DFT results

r2SCAN+U gives Cs$_2$NiPdF$_6$ (P4/mmm) an energy of formation of -2.36 eV/atom. r2SCAN gives Li$_3$NbO$_4$ (P3$_1$21) a capacity for Li of the first step of oxidation of 302 mAh/g and a capacity for Li of the first step of reduction of 60 mAh/g. r2SCAN gives KNaRhH$_5$ (Pmm2) a theoretical least direct gap of 1.41 eV. r2SCAN+U fit to orders gives NiTa2O6 (P42/mnm) (transition: Curie) a Curie-Weiss temperature by the fit to orders of -14 K. Experiment gives it a Curie-Weiss temperature of -32 K (from the magnetic susceptibility, on a powder). r2SCAN gives Mg2H3(BH4) (C2) a volume of 12.5 Å³/atom. PBE gives LaBO$_3$ (P2$_1$2$_1$2$_1$) a density of 5.54 g/cm³, an energy above competing phases of 74 meV/atom and a cohesive energy of 6.98 eV/atom. When LaBO3 (high-temperature monoclinic, P21/m) is measured, the density is 5.12 g/cm³ (X-ray density). PET-OMAD-S (machine-learned potential) gives ordered Al$_{0.25}$In$_{0.75}$P$_{0.25}$As$_{0.75}$ (Pm) a bulk modulus of 60 GPa. r2SCAN predicts that Pb3BrF5 (Pm) has a net moment of 0.00 μB/atom. r2SCAN gives Mn$_2$FeSb$_2$ (P3m1) a density of 7.38 g/cm³, a cohesive energy of 3.28 eV/atom and a states at Fermi level of 0.535 per eV per atom. Boltzmann equation in PET-MAD, on a structure that the potential relaxed and DFT didn't predicts that CaPdHf$_2$O$_6$ (Cmmm) (temperature: 300) has a share of the lattice thermal conductivity that is tunnelling between modes at 300 K by the Boltzmann equation in a learned potential of 5 %, a share of the heat-carrying phonons' scattering that is by four-phonon collisions at 300 K by the Boltzmann equation in a learned potential of 11 % and a free path beyond which half of the heat is carried at 300 K by the Boltzmann equation in a learned potential of 37.3 nm. r2SCAN gives KGeTaO$_5$ (C2/c) a density of 5.64 g/cm³ and a cohesive energy of 5.86 eV/atom. r2SCAN gives beta-K$_2$AgF$_4$ an energy of formation of -2.31 eV/atom. HSE06@PBE predicts that alpha-GeTe (R3m) (-1.6% biaxial strain in the (0001) plane) has a theoretical smallest direct gap of 1.067 eV. r2SCAN gives WMoB (P3m1) a resistivity times mean free path, ρλ (mean over directions) of 10.30 10⁻¹⁶ Ω m², a resistivity times mean free path, ρλ (in the basal plane) of 12.27 10⁻¹⁶ Ω m², a resistivity times mean free path, ρλ (along c) of 7.807 10⁻¹⁶ Ω m², a Poisson's ratio (Hill average) of 0.253, a longitudinal speed of sound in a polycrystal of 6.378 km/s and a transverse speed of sound in a polycrystal of 3.670 km/s. PET-OMAD-S (machine-learned potential) predicts that In substituting for Ga (site 1 of 3) in Ga$_5$Al$_2$Sb$_7$ (Imm2) (sublattice concentration 1/10) has a substitution energy of 0.15 eV. r2SCAN+rVV10 gives ordered Ba$_{0.5}$Sr$_{0.5}$TiO$_3$ (Cm) an energy of formation of -3.51 eV/atom. LAK gives Li2IrGa (F-43m) a theoretical band gap of 0.00 eV. r2SCAN+D4 predicts that LiBiO2 (P4/nmm) has an energy of formation of -1.57 eV/atom. r2SCAN+rVV10 predicts that KAsTe2 (R-3m) has a density of 4.83 g/cm³, an energy above competing phases of 68 meV/atom and a cohesive energy of 2.72 eV/atom. r2SCAN+rVV10 predicts that LiCu$_2$P$_2$ (I4/mmm) has a density of 4.65 g/cm³, an energy above competing phases of -19 meV/atom, a cohesive energy of 3.77 eV/atom and a states at Fermi level of 0.18 per eV per atom. r2SCAN gives NaRuSb (P4/nmm) (spin-paired calculation) a density of 6.11 g/cm³, a cohesive energy of 3.62 eV/atom and a states at Fermi level of 0.29 per eV per atom. HSE06+D3 gives BiCl3 (R-3) an energy of formation of -1.08 eV/atom. In the lab, BiCl3 (phase not stated) shows a formation enthalpy of -379.1 kJ/mol (298 K). LDA gives HAlO$_2$ (Pmn2$_1$) a volume of 6.8 Å³/atom. Measurements on HAlO2 (Pmn21) find a volume of 7.05 Å³/atom (diffraction). PBE+D3(BJ) predicts that a sheet of Ga2TeSe (P63mc) (3 layers) has a cleavage energy of 0.32 J/m2. r2SCAN predicts that CaZnF4 (I41/a) has a net moment of 0.00 μB/atom. r2SCAN+U+rVV10 predicts that Cs2VCl6 (I4/mmm) has a theoretical band gap of 1.01 eV. r2SCAN+D3(BJ) gives a sheet of InGaSeTe (two layers, turned 180°, Te over a hollow) a theoretical smallest direct gap of 1.490 eV. PBEsol gives InAuPdSb (P3m1) a volume of 21.0 Å³/atom. PBEsol gives CaPd$_2$Si$_2$ (I4/mmm) (same cell size and shape as CaNi$_2$Si$_2$) a density of states within about 0.2 eV of the Fermi level of 0.532 states/eV per atom. rVV10 gives an ultrathin sheet of SnCuO$_2$ (P4mm) (N = 3 layers) (remark: doubtful) a cleavage energy of 0.43 J/m2. PBE predicts that Mg$_3$Bi$_2$ (P$\bar{3}$m1) (same cell size and shape as Mg$_3$Sb$_2$) has a bulk modulus of 51 GPa. In the lab, unstrained Mg3Bi2 (trigonal CaAl2Si2-type, P-3m1) shows a bulk modulus of 37 GPa (300 K, equation of state fit to powder XRD). r2SCAN gives EuCuIn4 (Cmcm) a density of 7.96 g/cm³, an energy above competing phases of -9 meV/atom, a cohesive energy of 2.98 eV/atom and a states at Fermi level of 0.34 per eV per atom.